{"formula": "KTlO2", "sg": "No. 164", "case": "lattice fixed to that of KInO2", "xc": "r2SCAN", "calculated minimum direct band gap [eV]": 1.678}
{"formula": "CsS3I", "sg": "No. 160", "xc": "PBEsol", "calculated minimum direct band gap [eV]": 1.413}
{"formula": "lead(II) iodide", "sg": "No. 156", "case": "free-standing 2D crystal, 4-layer stack", "expt.": "PbI2 (R-3m): band gap = 2.98 eV (film, 1 layer, scanning tunnelling spectroscopy)", "xc": "HSE06", "calculated minimum direct band gap [eV]": 3.017}
{"formula": "GaIn5As3Sb3", "sg": "Pmm2", "case": "+1.2% uniaxial strain along [100]", "xc": "LAK", "calculated minimum direct band gap [eV]": 0.152}
{"formula": "Cs2MgH4", "sg": "I4/mmm", "case": "+2.4% biaxial strain in the (100) plane", "xc": "HSE06", "calculated minimum direct band gap [eV]": 4.164}
{"formula": "chalcopyrite zinc silicon phosphide", "sg": "No. 122", "case": "+1.6% [100] uniaxial strain", "expt.": "unstrained ZnSiP2 (chalcopyrite, I-42d): smallest direct gap = 2.98 eV (A transition, pseudodirect material)", "xc": "TASK", "calculated minimum direct band gap [eV]": 1.937}
{"formula": "SrGeS2", "sg": "R-3m", "xc": "HSE06", "calculated minimum direct band gap [eV]": 2.353}
{"formula": "Cd3SnS3Se", "sg": "No. 160", "case": "lattice fixed to that of Pb3SnS3Se", "xc": "HSE06", "calculated minimum direct band gap [eV]": 1.235}